DFT results

cubic boron nitride, vacancy-carbon pair (V_B–C_N) by HSE (remark: C_N–v_B(+1) can rearrange into a lower defect; C_N–v_B can rearrange into a lower defect) → (+/0) charge transition level above the VBM 0.15 eV, donor ionization energy (+/0) 5.65 eV
CuMo2O7 in P2/c by HSE → computed min. direct gap 3.58 eV
C10H6S2 in P-1, triclinic by r²SCAN+D3(BJ) → effective mass of electrons 1.50 m_e
Ba2OAtF in C2/m, monoclinic by r²SCAN+rVV10 → conduction-band effective mass 3° off the bc-plane normal 0.34 m_e, conduction-band effective mass along b 0.36 m_e, conduction-band effective mass at 3° from the c axis 0.45 m_e
Al3Co2La5 in Cmcm, orthorhombic by r²SCAN → ΔEf -0.29 eV atom⁻¹
cubic STO in Pm-3m, cubic, (210)-oriented surface, terminated by half a layer of SrO, with TiO2 beneath, from the bulk band edges by r²SCAN → surface ionization potential 5.85 eV; vs measured: SrTiO3 (cubic perovskite, Pm-3m): surface ionisation energy 7.5 eV ((001) face, photoelectron spectroscopy)
Bi3Sb2Te in P-3m1, trigonal by GGA-PBEsol (remark: without LO-TO splitting) → ω_max(Γ) 125 1/cm
1T-titanium(IV) sulfide in P-3m1, trigonal, electrons as charge carriers by r²SCAN + spin-orbit coupling (remark: The undoped crystal's own electrons and holes change the coefficient by 10 μV/K or more up to 10¹⁹ per cm³ at 300 K, up to 10²⁰ at 600 K and up to 10²¹ at 900 K, and the second set's often at heavier doping and lower temperature too. Those values, of which some even have their sign reversed, hang on the gap, and on giving electrons and holes the same relaxation time. r2SCAN usually makes a gap too narrow. HSE06 gives these bands a gap of 0.57 eV) → Seebeck coefficient α for a doping density of 1e+18/cm³ at 900 K 54 μV K⁻¹, Seebeck coefficient α for a doping density of 1e+19/cm³ at 900 K 45 μV K⁻¹, Seebeck coefficient α for a doping density of 1e+20/cm³ at 900 K -45 μV K⁻¹, Seebeck coefficient α for a doping density of 1e+21/cm³ at 900 K -165 μV K⁻¹
RuPt2 in Immm by r²SCAN → saturation magnetisation μ_0M_s 0.38 T, spin polarization at EF 44 %
Mg3CaBa4 in Pmmm, orthorhombic by r²SCAN → average volume per atom 44.8 Å^3/atom
CdNd6Si2S14 in P3, trigonal by r²SCAN → effective mass of conduction electrons within the a–b plane 1.3 m_e, electron mass parallel to the c-axis 0.56 m_e
ZnPt8K2 in R-3m, rhombohedral, (0001)-oriented surface, another cut by r²SCAN → surface energy per unit area 0.95 J/m²
AlB2-type magnesium diboride, (0001)-oriented surface, terminated by half a layer of Mg, with 2 B beneath by r²SCAN → vacuum work function 3.58 eV
Pd3Nd2Ge5 in Ibam, orthorhombic by r²SCAN → average Bader charge of Nd 1.58 e, average Bader charge of Pd -0.75 e, average Bader charge of Ge -0.19 e
Zn(IO3)2 (zinc iodate) in P21, monoclinic, electrons as charge carriers by r²SCAN + spin-orbit coupling → Seebeck coefficient α for a doping density of 1e+18/cm³ at 600 K -731 μV K⁻¹, Seebeck coefficient α for a doping density of 1e+19/cm³ at 600 K -533 μV K⁻¹, Seebeck coefficient α for a doping density of 1e+20/cm³ at 600 K -335 μV K⁻¹, Seebeck coefficient α for a doping density of 1e+21/cm³ at 600 K -138 μV K⁻¹
amorphous Sb25Ag7Ge7Se61 by r²SCAN+rVV10 (remark: a learned potential made the glass) → optical dielectric constant 9.72, εs 22.6
AlNi2ScY in Imm2, orthorhombic by r²SCAN (remark: metallic, and in good metals electrons carry most of the heat) → ratio of bulk to shear moduli (K/G) 2.66, longitudinal wave speed cL 5.45 km/s, sound velocity vT (shear mode) 2.72 km/s, Debye velocity 3.06 km/s, characteristic Debye temperature Θ 351 K, minimum phonon thermal conductivity 0.90 W/(m·K)
RhNi6Mo2 in C2/m, monoclinic by r²SCAN → stiffness matrix element C44 138 GPa, stiffness matrix element C55 91.0 GPa, stiffness matrix element C66 142 GPa, stiffness matrix element C15 38.2 GPa, stiffness matrix element C25 5.8 GPa, stiffness matrix element C35 -42.1 GPa
Co2PtNiAlSi in I212121, -1.5% biaxial strain in the (100) plane, other dimensions held by r²SCAN (remark: without LO-TO splitting) → ω_max(Γ) 454 1/cm
W3Sc2Ba6O18 in R-3m, rhombohedral by r²SCAN → square root of the per-axis mean-square displacement (MSD) of Ba at 0 K 0.036 Å, square root of the per-axis mean-square displacement (MSD) of Sc at 0 K 0.039 Å, square root of the per-axis mean-square displacement (MSD) of W at 0 K 0.026 Å, square root of the per-axis mean-square displacement (MSD) of O at 0 K 0.058 Å
HgSe0.381Te0.619 in P3221, trigonal, random-alloy phase by HSE → computed VBM–CBM gap 1.12 eV
Ca2ZnP2 in Cmc21, electrons by r²SCAN + spin-orbit coupling → maximum S²σ/τ at 300 K for abs(S) ≥ 100 μV/K 4.5 ×10¹⁰ W/(m K² s), maximum S²σ/τ at 600 K for abs(S) ≥ 100 μV/K 15 ×10¹⁰ W/(m K² s)
Gd2Si2O7 in P21/c by r²SCAN shifted to the HSE06 gap → refractive index n at 9° from [100] (λ = 589 nm) 1.72, refractive index n for 589 nm light polarised almost normal to the a–b plane 1.77, nb(589 nm) 1.77
NaPTeO5 in P-1, triclinic, electrons as charge carriers by HSE06 + spin-orbit coupling → Seebeck coefficient α for a doping density of 1e+18/cm³ at 900 K -728 μV K⁻¹, Seebeck coefficient α for a doping density of 1e+19/cm³ at 900 K -529 μV K⁻¹, Seebeck coefficient α for a doping density of 1e+20/cm³ at 900 K -332 μV K⁻¹, Seebeck coefficient α for a doping density of 1e+21/cm³ at 900 K -141 μV K⁻¹
amorphous Nb21Hf12Te67 oxide by r²SCAN (remark: a learned potential made the glass) → low-frequency dielectric constant 21.309
Sc4ZnGa3 in Amm2 by r²SCAN (remark: the magnetic order is undecided) → maximum local magnetic moment 0.18 μB, saturation magnetisation μ_0M_s 0.10 T, magnitude of the spin polarization at the Fermi level 11 %
Al2MgSiN4 in Pmn21, orthorhombic, temperature: 500 by r²SCAN+rVV10 → highest principal lattice thermal conductivity (LTC) at 500 K from an r2SCAN phonon BTE calculation 55.01 W/(m·K), isotopically pure average lattice thermal conductivity at 500 K (r2SCAN, BTE) 54.06 W/(m·K), Γ_4ph/Γ_total of heat-carrying phonons at 500 K (r2SCAN, BTE) 3.8 %, phonon mean free path at which the normalized cumulative κL reaches 0.5 (BTE with r2SCAN, T = 500 K) 110.0 nm, lattice thermal conductivity κa at 500 K from r2SCAN BTE calculations 52.83 W/(m·K), κph(500 K) parallel to b from the Peierls–Boltzmann equation at the r²SCAN level 50.78 W/(m·K)
VAlNd2O6 in P21/c, monoclinic by r²SCAN+U → net magnetisation without the 4f contribution 0.00 μB per formula unit
Ca3PI3 in Pmm2, orthorhombic by PET-MAD-S 1.6+D3(BJ) (machine-learned potential) → lowest Γ-point phonon frequency excluding acoustic modes (imaginary reported as negative) -26.80 1/cm
Sr3GeO (010) on a CaO2 (001) substrate by r²SCAN+rVV10 → W_sep 0.80 J/m², shortest interfacial contact distance 2.19 Å, interface dipole Δ 0.11 eV
alpha-vanadium(V) oxide in Pmmn, orthorhombic, temperature: 300 by Boltzmann equation in r²SCAN+U+rVV10 → average lattice thermal conductivity at 300 K from the Boltzmann transport equation with r2SCAN+U 7.04 W/(m·K), lowest directional κL at 300 K (r2SCAN+U, phonon BTE) 3.74 W/(m·K), lattice thermal conductivity anisotropy ratio κ_max/κ_min at 300 K (dispersion-corrected r2SCAN+U) 2.9, average phonon linewidth-to-frequency ratio at 300 K from r2SCAN+U+vdW 2.3 %, κC/(κP + κC) at T = 300 K (r2SCAN+U phonon BTE) 5.00 %; vs measured: thermal conductivity 4.4 W/(m K) (298 K)
LuNaO2 in R-3m, rhombohedral by an optimally tuned hybrid (PBE-based, with a spin-orbit correction) → computed band gap indirectness (E_dir − Eg) from the optimally tuned hybrid 0.00 eV